RPBE predicts that zircon-type LuPO₄ [I4₁/amd] has an E_form of -2.78 eV atom⁻¹. As measured, LuPO4 (I41/amd) has a formation enthalpy of -1956 kJ/mol, or -3.378 eV/atom (powder, 298.15 K, oxide-melt solution calorimetry). r²SCAN+rVV10 gives Sr3Ag2As4 [C2/m] a mean Bader atomic volume of strontium of 19.5 Å³, a mean Bader atomic volume of silver of 23.7 Å³ and a mean Bader atomic volume of arsenic of 29.8 Å³. r²SCAN+U+rVV10 predicts that Mn(SO₄)(OH)·2H₂O [P2₁/c] has a B/G ratio of 1.77, a longitudinal sound velocity of 5.71 km s⁻¹, a shear wave velocity of 3.24 km s⁻¹, a vm of 3.60 km s⁻¹, a Debye temperature (ΘD) of 515 K and a κL,min of 1.6 W/(m K). DFT-r2SCAN gives a (101) slab of Sc₃RuSi₃ [Pnma] (Si termination above Sc, Sc and Si) an out-of-plane displacement of outer silicon atoms (positive away from the slab centre) of 0.02 Å. vdW-DF-cx predicts that Mn₆FeGaO₂ [Fm-3m] (same cell size and shape as Mn₆FeGaN₂) has a net magnetic moment μ of 0.00 μB/atom. HSE06 with spin–orbit coupling gives electron carriers in YTa₃O₉ [P2₁/m] a maximum power factor divided by relaxation time at 300 K of 9.7 ×10¹⁰ W/(m K² s), a maximum power factor divided by relaxation time at 600 K of 21 ×10¹⁰ W/(m K² s) and a maximum power factor divided by relaxation time at 900 K of 30 ×10¹⁰ W/(m K² s). DFT-r2SCAN predicts that SrLaMg₂Ni [P4/mmm] has a density of states at the Fermi energy of 0.48 per eV per atom. r²SCAN+rVV10 predicts that HgAuBr₄ [C2/c] has an E_form of -0.30 eV atom⁻¹. DFT-r2SCAN predicts that Ti3Ni4Ge2Si2 [Immm] has a resistivity–mean free path product along the worst axis of 217 ×10⁻¹⁶ Ω m². DFT-r2SCAN gives Ag6TiF12 [R-3] an electric field gradient Vzz at Ag of 2.87 ×10²¹ V/m², a silver electric field gradient (EFG) asymmetry parameter of 0.22, an electric field gradient Vzz at Ti of 0.82 ×10²¹ V/m², a titanium electric field gradient (EFG) asymmetry parameter of 0.00, an absolute value of eQV_zz/h at the titanium nucleus of 4.90 MHz and a highest Ti NQR frequency of 1.05 MHz. DFT-PBEsol gives AgScSeTe [R3m] an E_form of -0.80 eV atom⁻¹. DFT-r2SCAN predicts that La₃MnAlS₇ [P6₃] has an elastic shear modulus of 30.5 GPa, a modulus of elasticity in tension of 78.3 GPa, a Poisson's ratio (μ) of 0.29, a theoretical density of 4.34 g/cm³, a bulk modulus (K) of 59.6 GPa and an elastic anisotropy (universal index) of 0.71.